Computed values

Q: What does the study of a defect (r2SCAN, against HSE06's band edges) give for a thallium substitutional on lead in tetragonal lead platinum titanium oxide (Pb$_{4}$PtTi$_{3}$O$_{12}$) [I4mm]?
A: The defect formation energy (DFE) with E$_{F}$ at the center of the band gap, under defect-favoring growth conditions is 1.04 eV and the classical capture barrier is 0.25 eV.

Task: estimate the r2SCAN+U result for orthorhombic Fe1 Li1 O5 P1 [Cmme] (remark: the magnetic order is undecided).
Answer: maximum local moment m$_{max}$ 3.19 μB, saturation magnetization 0.55 T, absolute DOS spin polarization at E$_{F}$ 100 % and min(E$_{non}$-FM) − E$_{FM}$ 0.0 meV per magnetic atom

Q: What does SevenNet-0 (machine-learned potential) give for tetragonal lead titanium selenide (PbTiSe$_{3}$) [P4mm]?
A: The formation enthalpy is -0.81 eV/atom.

Task: estimate the PET-OMat-S (machine-learned potential) result for cubic hafnium nickel germanide (HfNiGe) [F$\bar{4}$3m].
Answer: B$_{0}$ 142 GPa

Task: estimate the hybrid DFT (HSE06) result for rhombohedral B1 Be2 C1 N1 [R3m].
Answer: magnetization M 0.00 μ_B/atom

Task: estimate the DFT (r2SCAN) result for trigonal yttrium zinc aluminum phosphide (YZn$_{4}$Al$_{4}$P$_{8}$) [P$\bar{3}$m1].
Answer: E$_{compound}$ − E$_{competing}$ phases 29 meV per atom and density of states at the Fermi level 0.14 per eV per atom

Task: estimate the G0W0 with spin-orbit coupling result for orthorhombic Br9 Cl4 Tl1 W6 [Imm2].
Answer: calculated electronic band gap 3.07 eV

Task: estimate the DFT (PBE) result for a (010)-oriented 2-manganese tetraphosphide surface (5.4 Å thick film) (remark: doubtful).
Answer: work function φ 5.35 eV

Q: What does DFT (r2SCAN) give for monoclinic zirconium titanium oxide (Zr$_{5}$TiO$_{2}$) [P2$_{1}$]?
A: The formation enthalpy is -1.48 eV/atom.

Task: estimate the GW (G0W0 from PBE) result for zinc-blende gallium monoarsenide [F$\bar{4}$3m] (ε_[110] = -2.4%, uniaxial).
Answer: calculated direct gap E$_{g}$,dir 1.145 eV
In the lab, unstrained GaAs (zincblende, F-43m) shows a band gap of 1.43 eV.

Q: What does DFT (PBEsol) give for zircon-type lutetium(III) phosphate?
A: The formation enthalpy is -3.10 eV/atom.
In the lab, it shows a formation enthalpy of -1956 kJ/mol, or -3.378 eV/atom (powder, 298.15 K, oxide-melt solution calorimetry).

Q: What does PBE+D4 give for cubic KBr (potassium bromide) [Fm$\bar{3}$m] (at the lattice parameters of KCl)?
A: The calculated direct gap E$_{g}$,dir is 4.776 eV.
Measurements on unstrained KBr (rock salt, Fm-3m) find a band gap of 7.4 eV (mostly low-temperature values).

Q: What does MACE-MPA-0 (machine-learned potential) give for B2 CoAl [Pm-3m]?
A: The B$_{0}$ is 190 GPa.
In the lab, it shows a bulk modulus of 162 GPa.

Task: estimate the DFT (PBE) result for K3Br3F10 [Cmmm].
Answer: density 2.07 g/cc, E$_{compound}$ − E$_{competing}$ phases 15 meV per atom and cohesive energy of the solid 2.82 eV/atom

Q: What does DFT-LDA give for rhombohedral MnGa$_{2}$S$_{4}$ (manganese gallium sulfide) [R3m]?
A: The magnetization M is 0.63 μ_B/atom.

Q: What does DFT (r2SCAN) give for monoclinic Sr(IO$_{3}$)$_{2}$·H$_{2}$O [C2/c]?
A: The calculated electronic band gap is 4.14 eV.